Simulation summary

RhRuF6 (P312) by HSE06 -> theoretical bandgap energy 2.50 eV
BaHgSe2 (Pmc21), N on Se's site, site 2b at 0.5 0.02 0.28 by r²SCAN+rVV10 with HSE06 band edges -> full width at half maximum of the emission band at room temperature for electron capture at charge 0 0.37 eV
Zr2Mn7 (Cm) by r2SCAN -> theoretical bandgap energy 0.00 eV
Ba6Ag5 (Immm) by r2SCAN -> E_form -0.20 eV/atom
Fe3Ni13 (P-6m2) by r2SCAN -> 3d orbital population per Fe atom (occupied states) 6.6, occupied Fe 3d band centre relative to E_F -3.63 eV, 3d orbital population per Ni atom (occupied states) 8.8, occupied Ni 3d band centre relative to E_F -2.40 eV
NiSe2O5 (C2/c) by r²SCAN+U+rVV10 shifted to the HSE06 gap -> direct-transition absorption onset at α = 1 × 10⁴ cm⁻¹ 3.94 eV, theoretical onset–gap separation (E_onset − E_gap) 0.29 eV, direct-transition absorption onset at α = 10 × 10⁴ cm⁻¹ 4.75 eV, α_direct at λ = 589 nm 0.00 per μm, ideal solar cell efficiency for a 0.5 μm thick absorber with direct absorption only 0.1 %
P-3m1 SrZn2P2(0001) on Fm-3m SrF2(111) by r²SCAN+rVV10 with HSE06 band edges -> E_v(film) - E_v(substrate) 5.82 eV, E_c(film) - E_c(substrate) -1.80 eV
Zr8C2N3 (C2/m) by r2SCAN -> resistivity ρ at 300 K 65.0 micro-ohm cm
gadolinium disilicate (P2_1/c) by r2SCAN -> net spin moment 0.00 μB/atom
Al4N3As (Pmm2) by PBEsol -> lowest optical-branch frequency at the BZ center (negative for an imaginary mode) 126.7 cm⁻¹
CaZnAs2 (P4/nmm) by r2SCAN -> interband ε_2 at 0.5 eV 1.8, interband ε_2 at 0.75 eV 16, interband ε_2 at 1 eV 4.3, interband ε_2 at 1.25 eV 2.3, interband ε_2 at 1.5 eV 2.0, interband ε_2 at 2 eV 2.0
ZrNBr (R-3m) by LDA -> volume 17.9 Å³/atom [observed: ZrNBr (Pmmn): volume = 21.37 Å³/atom (diffraction)]